First-principles data

r2SCAN predicts that FeCoRuAl [F-43m] (remark: metallic, and in good metals electrons carry most of the heat) has a ratio of bulk to shear moduli (K/G) of 2.06, a P-wave velocity VP of 6.46 km s⁻¹, a transverse sound velocity of 3.51 km s⁻¹, an average speed of sound of 3.91 km s⁻¹, a Debye temperature of 504 K and an amorphous limit of the lattice thermal conductivity of 1.4 W m-1 K-1.

r2SCAN gives Y5Zn4In [P4/mmm] (remark: metallic, and in good metals electrons carry most of the heat) a ratio of bulk to shear moduli (K/G) of 1.68, a P-wave velocity VP of 4.48 km s⁻¹, a transverse sound velocity of 2.58 km s⁻¹, an average speed of sound of 2.86 km s⁻¹, a Debye temperature of 298 K and an amorphous limit of the lattice thermal conductivity of 0.66 W m-1 K-1.

r2SCAN+U predicts that K2Mn(CO3)2 [R-3m] has a ratio of bulk to shear moduli (K/G) of 2.74, a P-wave velocity VP of 5.46 km s⁻¹, a transverse sound velocity of 2.71 km s⁻¹, an average speed of sound of 3.04 km s⁻¹, a Debye temperature of 389 K and an amorphous limit of the lattice thermal conductivity of 1.1 W m-1 K-1.

r2SCAN gives Y2PtSi3 [Fmmm] (remark: metallic, and in good metals electrons carry most of the heat) a ratio of bulk to shear moduli (K/G) of 1.58, a P-wave velocity VP of 5.77 km s⁻¹, a transverse sound velocity of 3.38 km s⁻¹, an average speed of sound of 3.75 km s⁻¹, a Debye temperature of 415 K and an amorphous limit of the lattice thermal conductivity of 0.96 W m-1 K-1.

r2SCAN gives Ni2PtGe [I4/mcm] (remark: metallic, and in good metals electrons carry most of the heat) a ratio of bulk to shear moduli (K/G) of 2.93, a P-wave velocity VP of 4.89 km s⁻¹, a transverse sound velocity of 2.37 km s⁻¹, an average speed of sound of 2.66 km s⁻¹, a Debye temperature of 341 K and an amorphous limit of the lattice thermal conductivity of 0.99 W m-1 K-1.

r2SCAN gives V4C3As [P6_3/mmc] (remark: metallic, and in good metals electrons carry most of the heat) a ratio of bulk to shear moduli (K/G) of 1.59, a P-wave velocity VP of 8.62 km s⁻¹, a transverse sound velocity of 5.04 km s⁻¹, an average speed of sound of 5.59 km s⁻¹, a Debye temperature of 765 K and an amorphous limit of the lattice thermal conductivity of 2.2 W m-1 K-1.

r2SCAN gives La2Y7 [P-31m] (remark: metallic, and in good metals electrons carry most of the heat) a ratio of bulk to shear moduli (K/G) of 1.61, a P-wave velocity VP of 3.59 km s⁻¹, a transverse sound velocity of 2.10 km s⁻¹, an average speed of sound of 2.32 km s⁻¹, a Debye temperature of 212 K and an amorphous limit of the lattice thermal conductivity of 0.41 W m-1 K-1.

r2SCAN gives RbHgF5 [C2/m] a ratio of bulk to shear moduli (K/G) of 2.37, a P-wave velocity VP of 2.56 km s⁻¹, a transverse sound velocity of 1.33 km s⁻¹, an average speed of sound of 1.49 km s⁻¹, a Debye temperature of 169 K and an amorphous limit of the lattice thermal conductivity of 0.42 W m-1 K-1.

r2SCAN+U predicts that ZnMnO2 [I-42d] has a ratio of bulk to shear moduli (K/G) of 4.18, a P-wave velocity VP of 5.90 km s⁻¹, a transverse sound velocity of 2.51 km s⁻¹, an average speed of sound of 2.84 km s⁻¹, a Debye temperature of 364 K and an amorphous limit of the lattice thermal conductivity of 1.1 W m-1 K-1.

r2SCAN predicts that Ti2VAl3 [Cmmm] (remark: metallic, and in good metals electrons carry most of the heat) has a ratio of bulk to shear moduli (K/G) of 1.53, a P-wave velocity VP of 7.24 km s⁻¹, a transverse sound velocity of 4.28 km s⁻¹, an average speed of sound of 4.74 km s⁻¹, a Debye temperature of 564 K and an amorphous limit of the lattice thermal conductivity of 1.4 W m-1 K-1.

r2SCAN predicts that AgCrSe2 [R-3m] has a ratio of bulk to shear moduli (K/G) of 4.01, a P-wave velocity VP of 3.80 km s⁻¹, a transverse sound velocity of 1.65 km s⁻¹, an average speed of sound of 1.86 km s⁻¹, a Debye temperature of 195 K and an amorphous limit of the lattice thermal conductivity of 0.49 W m-1 K-1. As measured, AgCrSe2 (R3m) has a longitudinal speed of sound of 3.65 km/s (at room temperature, by the ultrasonic pulse-echo method), a transverse speed of sound of 1.78 km/s (at room temperature, by the ultrasonic pulse-echo method), a mean speed of sound of 2.003 km/s (295 K, Debye average of pulse-echo speeds of sound) and a Debye temperature of 172 K (polycrystal, from elastic constants, from pulse-echo speeds of sound at room temperature).

r2SCAN predicts that Mg6TiO8 [Fm-3m] has a ratio of bulk to shear moduli (K/G) of 1.36, a P-wave velocity VP of 9.06 km s⁻¹, a transverse sound velocity of 5.53 km s⁻¹, an average speed of sound of 6.10 km s⁻¹, a Debye temperature of 844 K and an amorphous limit of the lattice thermal conductivity of 2.4 W m-1 K-1.

r2SCAN gives Zr3TiSb2 [Immm] (remark: metallic, and in good metals electrons carry most of the heat) a ratio of bulk to shear moduli (K/G) of 2.54, a P-wave velocity VP of 4.95 km s⁻¹, a transverse sound velocity of 2.52 km s⁻¹, an average speed of sound of 2.82 km s⁻¹, a Debye temperature of 301 K and an amorphous limit of the lattice thermal conductivity of 0.71 W m-1 K-1.

r2SCAN+U gives CoSc2SnO6 [R3] a ratio of bulk to shear moduli (K/G) of 2.50, a P-wave velocity VP of 7.28 km s⁻¹, a transverse sound velocity of 3.72 km s⁻¹, an average speed of sound of 4.16 km s⁻¹, a Debye temperature of 548 K and an amorphous limit of the lattice thermal conductivity of 1.6 W m-1 K-1.

r2SCAN gives Th2AlH4 [I4/mcm] (remark: metallic, and in good metals electrons carry most of the heat) a ratio of bulk to shear moduli (K/G) of 1.47, a P-wave velocity VP of 4.72 km s⁻¹, a transverse sound velocity of 2.82 km s⁻¹, an average speed of sound of 3.12 km s⁻¹, a Debye temperature of 389 K and an amorphous limit of the lattice thermal conductivity of 1.0 W m-1 K-1.

r2SCAN+rVV10 gives Ba2P3 [P2_1/c] a ratio of bulk to shear moduli (K/G) of 1.85, a P-wave velocity VP of 3.97 km s⁻¹, a transverse sound velocity of 2.23 km s⁻¹, an average speed of sound of 2.48 km s⁻¹, a Debye temperature of 242 K and an amorphous limit of the lattice thermal conductivity of 0.51 W m-1 K-1.

r2SCAN gives Zr5PdZn4 [P4/mmm] (remark: metallic, and in good metals electrons carry most of the heat) a ratio of bulk to shear moduli (K/G) of 2.91, a P-wave velocity VP of 4.83 km s⁻¹, a transverse sound velocity of 2.34 km s⁻¹, an average speed of sound of 2.63 km s⁻¹, a Debye temperature of 297 K and an amorphous limit of the lattice thermal conductivity of 0.76 W m-1 K-1.

r2SCAN gives CaAuSb [P6_3mc] (remark: metallic, and in good metals electrons carry most of the heat) a ratio of bulk to shear moduli (K/G) of 1.73, a P-wave velocity VP of 3.34 km s⁻¹, a transverse sound velocity of 1.91 km s⁻¹, an average speed of sound of 2.12 km s⁻¹, a Debye temperature of 216 K and an amorphous limit of the lattice thermal conductivity of 0.46 W m-1 K-1.

r2SCAN gives La3RhO6 [R-3] a ratio of bulk to shear moduli (K/G) of 2.79, a P-wave velocity VP of 5.31 km s⁻¹, a transverse sound velocity of 2.62 km s⁻¹, an average speed of sound of 2.94 km s⁻¹, a Debye temperature of 351 K and an amorphous limit of the lattice thermal conductivity of 0.94 W m-1 K-1.

r2SCAN predicts that Zr4Co2AsP [Pm] (remark: metallic, and in good metals electrons carry most of the heat) has a ratio of bulk to shear moduli (K/G) of 1.71, a P-wave velocity VP of 5.99 km s⁻¹, a transverse sound velocity of 3.43 km s⁻¹, an average speed of sound of 3.81 km s⁻¹, a Debye temperature of 440 K and an amorphous limit of the lattice thermal conductivity of 1.1 W m-1 K-1.

r2SCAN+rVV10 gives GeSiSe3 [C2/m] a ratio of bulk to shear moduli (K/G) of 1.56, a P-wave velocity VP of 3.26 km s⁻¹, a transverse sound velocity of 1.92 km s⁻¹, an average speed of sound of 2.12 km s⁻¹, a Debye temperature of 215 K and an amorphous limit of the lattice thermal conductivity of 0.46 W m-1 K-1.

r2SCAN gives BaSr4Ca [C2/m] (remark: metallic, and in good metals electrons carry most of the heat) a ratio of bulk to shear moduli (K/G) of 1.88, a P-wave velocity VP of 2.80 km s⁻¹, a transverse sound velocity of 1.56 km s⁻¹, an average speed of sound of 1.74 km s⁻¹, a Debye temperature of 135 K and an amorphous limit of the lattice thermal conductivity of 0.22 W m-1 K-1.

r2SCAN gives Hf10Ga6C [P-31m] (remark: metallic, and in good metals electrons carry most of the heat) a ratio of bulk to shear moduli (K/G) of 1.62, a P-wave velocity VP of 4.56 km s⁻¹, a transverse sound velocity of 2.66 km s⁻¹, an average speed of sound of 2.95 km s⁻¹, a Debye temperature of 332 K and an amorphous limit of the lattice thermal conductivity of 0.79 W m-1 K-1.

r2SCAN gives Bi2GeO5 [Cmc21] a ratio of bulk to shear moduli (K/G) of 1.50, a P-wave velocity VP of 3.96 km s⁻¹, a transverse sound velocity of 2.35 km s⁻¹, an average speed of sound of 2.61 km s⁻¹, a Debye temperature of 317 K and an amorphous limit of the lattice thermal conductivity of 0.81 W m-1 K-1.